Simulation summary

Formula & Symmetry & Case & Method & Remark & Result & observed \\
\hline
Cu2ICl3 & Pm & - & r²SCAN+U+rVV10 & - & field gradient Vzz (I) -53.1 ×10²¹ V/m²; field gradient's asymmetry (I) 0.44; quadrupole coupling size (I) 883 MHz; highest NQR line (I) 256 MHz & - \\
Na5PuO6 & C2/m & - & r²SCAN shifted to the HSE06 gap & - & onset of direct absorption at 1 per μm 3.58 eV; theoretical onset above band gap 0.19 eV; onset of direct absorption at 10 per μm 3.70 eV; direct absorption at 589 nm 0.00 per μm; efficiency of an ideal solar cell 0.5 μm thick by direct absorption 1.0 % & - \\
silver vanadium phosphorus oxide & C2/m & - & DFT (r2SCAN) & - & electrons per atom (filled shells, O 2p) 4.9; band centre from the valence band top (filled shells, O 2p) -3.61 eV & - \\
Sr2AlSbO5 & P21/c & - & DFT (r2SCAN) & - & volume 15.9 Å³/atom & - \\
BaZrN2 & P4/nmm & - & DFT (PBEsol) & doubtful: two programs disagree under PBEsol & volume 17.8 Å³/atom & - \\
ZnAlAsS & R3m & (01-18) surface & DFT (r2SCAN) & - & surface energy 0.71 J/m2 & - \\
In(SeO3)(OH) & P-1 & (01-1) surface & DFT (r2SCAN) & - & surface energy 0.38 J/m2 & - \\
Mn5Ge & Cmmm & - & DFT (r2SCAN) & the magnetic order is undecided & largest atomic moment 3.72 μB; magnetisation 0.33 T; size of the spin polarisation at Fermi level 2 % & - \\
wittichenite BiCu3S3 & - & - & DFT (r2SCAN) & - & r2SCAN gap without the coupling 1.00 eV & optical gap 1.4 eV (direct forbidden Tauc fit, optical absorption) \\
Ca2PdPt2 & Immm & - & PBEsol with spin–orbit coupling & - & resistivity rise at 300 K 0.35 % per K; resistivity at 77 K 3.2 μΩ cm; resistivity of 8nm wire along best of three axes at 300 K 30 μΩ cm; current weighted mean free path at 300 K 18 nm; Drude lifetime at 300 K 26 fs; electronic thermal conductivity by Wiedemann Franz at 300 K 43 W/(m K) & - \\
Sr3GeAs4 & Pnma & - & r²SCAN+rVV10 shifted to the HSE06 gap & - & refractive index at 589 nm (along a) 4.27; refractive index at 589 nm (along b) 3.72; refractive index at 589 nm (along c) 4.10 & - \\
Y3Ni6Ga2 & Im-3m & (211) surface, ending in 2 Y over 2 Ni (out of 3 Ni) and 2 Ga & DFT (r2SCAN) & - & work function 3.40 eV & - \\
orthorhombic NiGe(101)/orthorhombic PbCl2(001) interface & - & - & r²SCAN+rVV10 with HSE06 band edges & this method failed a lab check: a barrier's change between two metals on one substrate & hole barrier 3.36 eV & - \\
LiSr2NH2 & Pnma & - & DFT (r2SCAN) & - & mean Bader charge (Li) 0.86 e; mean Bader charge (Sr) 1.42 e; mean Bader charge (N) -2.07 e; mean Bader charge (H) -0.81 e & - \\
KYO2 & R-3m & at 600 K & DFT (r2SCAN) & - & frequency below which heat is carried (50%) 97 cm-1; frequency below which heat is carried (90%) 230 cm-1 & - \\
CaLaIrO6 & P-31c & - & DFT (r2SCAN) & - & nearest neighbours (Ir–O) 1.90 Å; nearest neighbours (Ca–O) 2.30 Å; nearest neighbours (La–O) 2.43 Å & - \\
CaZnAsI & R-3m & - & hybrid DFT (HSE06) & - & theoretical band gap 1.51 eV & - \\
eta-AuSn4 & Ccce & - & DFT (r2SCAN) & - & thermal expansion at 300 K (a) 27.0 ppm/K; thermal expansion at 300 K (b) 11.4 ppm/K; thermal expansion at 300 K (c) 21.0 ppm/K & linear thermal expansion coefficient 19.7 10⁻⁶/K (298 K, Bond X-ray diffractometry), linear thermal expansion coefficient 22.92 10⁻⁶/K (along c, 298 K, Bond X-ray diffractometry) \\
Ba2TiO4 & P21/c & neutral Ba vacancy, site 4e at 0.31 0.16 0.07, Ba-rich & DFT (r2SCAN) & - & formation energy 8.77 eV & - \\
tetragonal WSi2(101) on rhombohedral MoS2(0001) & - & - & r²SCAN+rVV10 & this method failed a lab check: work of separation & work of separation 0.39 J/m² & - \\
Bi4O5S & P-1 & - & r²SCAN+rVV10 & - & density 8.92 g/cm³; energy above competing phases 36 meV/atom; cohesive energy 3.94 eV/atom & - \\
AgIn5Te8 & P-42m & - & HSE06 with spin–orbit coupling & - & undoped Seebeck coefficient (a, 600 K) -472 μV/K; undoped Seebeck coefficient (a, 900 K) -336 μV/K; undoped Seebeck coefficient (c, 600 K) -618 μV/K; undoped Seebeck coefficient (c, 900 K) -501 μV/K & - \\
C6H3OP & Pnma & - & r²SCAN+rVV10 & - & elastic constant (C11) 33.1 GPa; elastic constant (C12) 3.2 GPa; elastic constant (C13) 5.3 GPa; elastic constant (C22) 18.7 GPa; elastic constant (C23) 8.8 GPa; elastic constant (C33) 14.9 GPa & - \\
ScAlN2 & Pmc21 & N 1s core level & hybrid DFT (HSE06) & - & binding energy from the valence band top 393.50 eV & - \\